First-principles data

crystal & space group & case & experimental value & method & remark & result \\
\hline
Ag (001) surface & #225 & 12.2 Å film & Ag (Fm-3m): mean surface energy 1.13 J/m² (solid-vapor interface) & PBE & doubtful: it includes the strain energy of another functional's geometry & surface energy 0.91 J/m² \\
wurtzite AlN & P63mc & -1.2% uniaxial strain along [1-100] & unstrained AlN (2H, P63mc): band gap 6.2 eV (300 K) & GW (G0W0 from PBE) & - & calculated smallest direct gap 5.859 eV \\
ZrCo$_3$B$_2$ & #166 & - & - & PBE & - & density 7.83 g/cm³; energy above competing phases -68 meV/atom; cohesive energy 6.21 eV/atom; states at Fermi level 0.45 per eV per atom \\
Cs$_2$Ag$_2$SnS$_4$ & #70 & - & Cs2Ag2SnS4 (orthorhombic): band gap 2.72 eV & PBE & - & calculated band gap 1.93 eV \\
zinc blende AlP & #216 & +0.5% biaxial strain in the (001) plane & unstrained AlP (F-43m): zone-centre TO phonon 54.6 meV, or 440 cm⁻¹ (300 K) & PBEsol & without LO-TO splitting & top optical phonon 433 cm⁻¹ \\
MnP-type RhSb & - & - & - & r2SCAN & - & net moment 0.00 μB per atom \\
Li6BiSb & Pmmn & 2 + 2 superlattice & - & r2SCAN & - & density 4.282 g/cm³; mean distance to the nearest neighbour 2.835 Å; lattice constant b 6.615 Å; lattice constant c 9.347 Å; mean distance from Sb to its 8 nearest neighbours 2.850 Å; mean distance from Bi to its 8 nearest neighbours 2.875 Å \\
Tl$_2$HgSb$_2$Te$_5$ & #160 & - & - & r2SCAN+rVV10 & - & volume 32.4 Å³ per atom \\
SnTe$_2$ & - & atomically thin sheet, two layers, parallel, Te over Te & - & PBE+D3(BJ) & - & binding energy of the two layers 0.240 J/m² \\
BaAgBi & P63/mmc & at 1.5 GPa & - & optB86b-vdW & - & calculated band gap 0.00 eV \\
ordered Sc$_{0.5}$Al$_{0.5}$N & #160 & +1.6% uniaxial strain along [1-100] & - & LAK & doubtful & mean electron mass 1.71 electron masses \\
Sr$_2$La$_2$N$_3$H & #166 & - & - & HSE06 & - & net moment 0.00 μB per atom \\
A15 Nb$_3$Ir & - & - & Debye temperature 377 K (calorimetric, specific heat) & PBEsol & - & Poisson's ratio (Hill average) 0.304; longitudinal speed of sound in a polycrystal 5.740 km/s; transverse speed of sound in a polycrystal 3.049 km/s; elastic Debye temperature 397.1 K \\
Ac2TiGe2O9 & I222 & - & - & r2SCAN & - & net moment 0.00 μB per atom \\
Li$_3$CoS$_4$ & #215 & - & - & HSE06 & - & calculated band gap 1.97 eV \\
zinc-blende CdSe & F-43m & +2.4% biaxial strain in the (001) plane, other dimensions held & unstrained CdSe (zincblende, F-43m): band gap 1.67 eV & WC & - & calculated smallest direct gap 0.297 eV \\